Computed values

* MoTaNb2C2 (P3m1): PBEsol+DMFT γ 5.862 mJ/(mol K²)
* Hf3NbC2N2 (R-3m): PBEsol+DMFT γ 6.184 mJ/(mol K²)
* Ta4VW5 (P4/mmm): PBEsol+DMFT γ 19.16 mJ/(mol K²)
* quadruple perovskite PrCu3Ru4O12: r2SCAN formation energy relative to the convex hull 11 meV per atom, DOS at E_F 0.37 per eV per atom, γ_band 17.4 mJ/(mol K²), calculated density 7.41 g/cm³, total moment (4f moments not included) 4 μB per formula unit
* Zr4InC2Bi (P-6m2): r2SCAN formation energy relative to the convex hull 17 meV per atom, energy of cohesion 6.12 eV/atom, DOS at E_F 0.27 per eV per atom, γ_band 5.04 mJ/(mol K²), calculated density 7.96 g/cm³, E_form (SOC) -0.783 eV/atom
* Ni2TiO4 (Fd-3m): r2SCAN+U vibrational entropy at 50 K 3.5 J/(mol K), vibrational entropy at 100 K 21.7 J/(mol K), vibrational entropy at 200 K 73.5 J/(mol K), vibrational entropy at 298 K 120.4 J/(mol K), vibrational entropy at 600 K 225.4 J/(mol K), vibrational entropy at 1000 K 310.1 J/(mol K)
* a-(ZnO)0.701(Ga2O3)0.149(WO3)0.149: r2SCAN+rVV10 (remark: a learned potential made the glass) phonon entropy S_ph (T = 300 K) 2.69 k_B per atom, zero-point energy 64.9 meV per atom
* tetragonal VIr: PBEsol+DMFT γ 6.536 mJ/(mol K²)
* Mn6ZnSnN2 (P4/mmm), in the Mn6ZnGeN2 lattice: PBEsol+DMFT γ 127.8 mJ/(mol K²)
* Hf4Be2GeSiTe2 (Imm2): r2SCAN+rVV10, harmonic, at constant volume r2SCAN harmonic phonon heat capacity at 298 K 217 J/(mol K)
* Zr3SnC (Cmcm): r2SCAN formation energy relative to the convex hull 0.0 meV per atom, energy of cohesion 6.38 eV/atom, DOS at E_F 0.48 per eV per atom, γ_band 5.70 mJ/(mol K²), calculated density 7.06 g/cm³, E_form (SOC) -0.793 eV/atom
* Ti4AuPN2 (P-6m2): r2SCAN formation energy relative to the convex hull 81 meV per atom, energy of cohesion 5.78 eV/atom, DOS at E_F 0.29 per eV per atom, γ_band 5.52 mJ/(mol K²), calculated density 7.29 g/cm³, E_form (SOC) -1.396 eV/atom
* WPd2Pt (I4/mmm): PBEsol+DMFT γ 5.536 mJ/(mol K²)
* SrPd5As2 (Immm): r2SCAN formation energy relative to the convex hull 13 meV per atom, energy of cohesion 4.13 eV/atom, DOS at E_F 0.67 per eV per atom, γ_band 12.64 mJ/(mol K²), calculated density 8.81 g/cm³
* La2YRh (Cmcm): r2SCAN formation energy relative to the convex hull 61 meV per atom, energy of cohesion 4.79 eV/atom, DOS at E_F 0.98 per eV per atom, γ_band 9.24 mJ/(mol K²), calculated density 6.49 g/cm³
* Sc5Ni4In (P4/mmm): r2SCAN formation energy relative to the convex hull 13 meV per atom, energy of cohesion 4.60 eV/atom, DOS at E_F 0.64 per eV per atom, γ_band 15.2 mJ/(mol K²), calculated density 5.63 g/cm³
* LaY2Mg9 (R-3m): r2SCAN formation energy relative to the convex hull 17 meV per atom, energy of cohesion 2.40 eV/atom, DOS at E_F 0.80 per eV per atom, γ_band 22.6 mJ/(mol K²), calculated density 2.83 g/cm³
* AgGaSn (Cm): r2SCAN formation energy relative to the convex hull 112 meV per atom, energy of cohesion 2.88 eV/atom, DOS at E_F 0.33 per eV per atom, γ_band 2.34 mJ/(mol K²), calculated density 7.99 g/cm³, E_form (SOC) 0.108 eV/atom
* CuCrSe2 (R3m): r2SCAN vibrational entropy at 50 K 15.2 J/(mol K), vibrational entropy at 100 K 48.0 J/(mol K), vibrational entropy at 200 K 101.6 J/(mol K), vibrational entropy at 298 K 138.0 J/(mol K), vibrational entropy at 600 K 205.6 J/(mol K), vibrational entropy at 1000 K 256.4 J/(mol K)
* alpha-quartz SiO2, under 1.5 GPa: r2SCAN entropy (298.15 K) 40.68 J/(mol K) [lab value: SiO2 (quartz, P3121) at ambient pressure: standard entropy 41 J/(mol K) (298 K)]
* NbNi4Rh (F-43m): r2SCAN formation energy relative to the convex hull 0.0 meV per atom, energy of cohesion 5.34 eV/atom, DOS at E_F 0.61 per eV per atom, γ_band 8.70 mJ/(mol K²), calculated density 9.91 g/cm³
* PtAg4Au (C2/m): r2SCAN formation energy relative to the convex hull 17 meV per atom, energy of cohesion 3.48 eV/atom, DOS at E_F 0.26 per eV per atom, γ_band 3.60 mJ/(mol K²), calculated density 13.5 g/cm³, E_form (SOC) -0.038 eV/atom
* BaZrTeO6 (P-31c): r2SCAN Cv (T = 50 K) 36.9 J/(mol K), Cv (T = 100 K) 76.5 J/(mol K), Cv (T = 200 K) 135.0 J/(mol K), Cv (T = 298 K) 170.1 J/(mol K), Cv (T = 600 K) 207.9 J/(mol K), Cv (T = 1000 K) 217.8 J/(mol K)
* Ag3Au3In2 (Pmmm): r2SCAN formation energy relative to the convex hull 41 meV per atom, energy of cohesion 3.09 eV/atom, DOS at E_F 0.28 per eV per atom, γ_band 5.20 mJ/(mol K²), calculated density 12.92 g/cm³, E_form (SOC) -0.129 eV/atom
* Hg2GeSe4 (I-4): r2SCAN+rVV10 vibrational entropy at 50 K 64.4 J/(mol K), vibrational entropy at 100 K 136.5 J/(mol K), vibrational entropy at 200 K 238.0 J/(mol K), vibrational entropy at 298 K 303.8 J/(mol K), vibrational entropy at 600 K 422.8 J/(mol K), vibrational entropy at 1000 K 511.7 J/(mol K)
* LaNiBi2 (P4/nmm), in the LaNiSb2 lattice: PBEsol+DMFT γ 7.116 mJ/(mol K²)
* HfPd (Cmcm): r2SCAN formation energy relative to the convex hull 0.0 meV per atom, energy of cohesion 5.92 eV/atom, DOS at E_F 0.57 per eV per atom, γ_band 2.68 mJ/(mol K²), calculated density 12.8 g/cm³, E_form (SOC) -0.687 eV/atom [lab value: formation enthalpy -134.8 kJ/mol (high-temperature mixing calorimetry at 1400 K)]
* monoclinic HfMo2O8 (C2/c): r2SCAN Cv (T = 50 K) 34 J/(mol K), Cv (T = 100 K) 86 J/(mol K), Cv (T = 200 K) 157 J/(mol K), Cv (T = 298 K) 198 J/(mol K), Cv (T = 600 K) 248 J/(mol K), Cv (T = 1000 K) 264 J/(mol K)
* Mg2CrB6 (Pbam): r2SCAN formation energy relative to the convex hull 0.0 meV per atom, energy of cohesion 5.15 eV/atom, DOS at E_F 0.08 per eV per atom, γ_band 1.80 mJ/(mol K²), calculated density 3.32 g/cm³
* Ag2SbF8 (C2/m): r2SCAN+rVV10 formation energy relative to the convex hull 43 meV per atom, energy of cohesion 3.43 eV/atom, DOS at E_F 0.11 per eV per atom, γ_band 2.9 mJ/(mol K²), calculated density 5.22 g/cm³, E_form (SOC) -1.955 eV/atom
* CdPtF6 (R-3): r2SCAN Cv (T = 50 K) 43.2 J/(mol K), Cv (T = 100 K) 88.0 J/(mol K), Cv (T = 200 K) 140.0 J/(mol K), Cv (T = 298 K) 164.8 J/(mol K), Cv (T = 600 K) 188.8 J/(mol K), Cv (T = 1000 K) 196.0 J/(mol K)
* SbF3 (Pnma): r2SCAN+rVV10 vibrational entropy at 50 K 18.0 J/(mol K), vibrational entropy at 100 K 44.4 J/(mol K), vibrational entropy at 200 K 88.4 J/(mol K), vibrational entropy at 298 K 120.8 J/(mol K), vibrational entropy at 600 K 185.2 J/(mol K), vibrational entropy at 1000 K 235.2 J/(mol K) [lab value: SbF3 (Ama2): standard entropy 30.4 cal/(mol K) (298 K)]